Calculated properties

Ca2AlCrF10 (P-1), at a pressure of 6 GPa by SCAN0 -> magnetization M 0.21 Bohr magnetons per atom
Ra2GdCu2CoO7 (Pmmm) by r2SCAN+U -> principal EFG component Vzz at the Ra site -18.2 ×10²¹ V/m², electric field gradient asymmetry η at the radium nucleus 0.56, principal EFG component Vzz at the Gd site -4.76 ×10²¹ V/m², electric field gradient asymmetry η at the gadolinium nucleus 0.30, magnitude of the Gd quadrupole coupling constant 146 MHz, frequency of the uppermost Gd NQR line 74.1 MHz
rutile-type zirconium dioxide (P42/mnm) by HSE06@PBE -> computed lowest direct bandgap 5.580 eV; vs measured: ZrO2 (monoclinic, P21/c): smallest direct gap = 5.3 eV (electron energy loss spectroscopy)
Al2BNP2 (Cm), constrained to the Ga2BNP2 lattice by r²SCAN -> computed lowest direct bandgap 0.788 eV
MnScAlS4 (Imma) by r²SCAN -> effective mass of electrons along the crystallographic a axis 0.47 m0, me* along b 0.58 m0, electron effective mass me* along the c direction 0.64 m0
Zr2Te3 (P21/m) by r2SCAN+rVV10 -> volume 28.6 Å³ per atom
BeZnSn2As4 (I-4), vacancy on the arsenic sublattice (V_As), Δμ at the growth limit of lowest defect ΔHf by r2SCAN with HSE06 band edges -> E_f(q = +1, EF = E_VBM) 1.34 eV, E_f(q = 0, EF = E_VBM) 1.52 eV, E_f(q = -1, EF = E_VBM) 2.06 eV
Ga2Si2O7 (P21/c), substitutional phosphorus on the silicon site (P_Si), Δμ at the growth limit of lowest defect ΔHf by r2SCAN with HSE06 band edges -> E_f(q = +1, EF = E_VBM) -3.45 eV, E_f(q = 0, EF = E_VBM) 1.66 eV, E_f(q = -1, EF = E_VBM) 7.48 eV